PtAg2Au2 (space group Cm) by HSE06 => ΔHf 0.0 eV/atom
monoclinic Sc8Cu2Zn (space group C2/m) by r²SCAN => ΔHf -0.1 eV/atom
orthorhombic ScAg3Hg2 (space group Amm2) by r²SCAN => ΔHf -0.1 eV/atom
SrNi2Si2N (space group I4/mmm) by r²SCAN => ΔHf -0.8 eV/atom
monoclinic NiCoSnO5 (space group Cc) by r2SCAN+U+rVV10 => ΔHf -1.3 eV/atom
Sc0.5Ti0.5N (space group Fm-3m), random alloy by r²SCAN => ΔHf -2.1 eV/atom
orthorhombic Ba2MoO4 (space group Immm) by r2SCAN+U => ΔHf -2.7 eV/atom
orthorhombic Mo2BC (molybdenum boron carbide) (space group Cmcm) by PBE0 => ΔHf -0.3 eV/atom
hexagonal BaInI3 (space group P63/m) by r²SCAN => ΔHf -1.5 eV/atom
monoclinic Ba8IrAu2 (space group C2/m) by r²SCAN => ΔHf -0.4 eV/atom
tetragonal Ru4Rh4Pt (space group I4/mmm) by r²SCAN => ΔHf 0.0 eV/atom
Zr2PtPd (space group Amm2) by PBEsol => ΔHf -0.9 eV/atom
orthorhombic BaCa2Si6 (space group Immm) by r²SCAN => ΔHf -0.3 eV/atom
Ca3(BO3)As (space group P63/mmc) by r²SCAN => ΔHf -2.6 eV/atom
InAl3P3N (space group P3m1) by MACE-MPA-0 (machine-learned potential) => ΔHf -0.5 eV/atom
orthorhombic PtCuSi (space group Pnma) by r²SCAN => ΔHf -0.4 eV/atom
tetragonal RbNaMg2Sb2 (space group P4mm) by r2SCAN+rVV10 => ΔHf -0.7 eV/atom
TaCo (space group Pnma) by r²SCAN => ΔHf -0.1 eV/atom
orthorhombic AlOCl (aluminum oxide chloride) (space group Pmmn) by LDA => ΔHf -2.7 eV/atom [measured: formation enthalpy = -794.8 kJ/mol (powder, 298 K, solution calorimetry)]
triclinic C13H11NO4 (space group P-1) by r2SCAN+rVV10 => ΔHf -0.3 eV/atom
monoclinic CsRbAgP (space group P21/m) by HSE06 => ΔHf -0.3 eV/atom
tetragonal MgTaCo6 (space group P4/mmm) by r²SCAN => ΔHf 0.1 eV/atom
SrY2PdO6 (space group P21/c) by r²SCAN => ΔHf -2.6 eV/atom
rhombohedral ScPd4Ga2Al (space group R-3m) by r²SCAN => ΔHf -0.8 eV/atom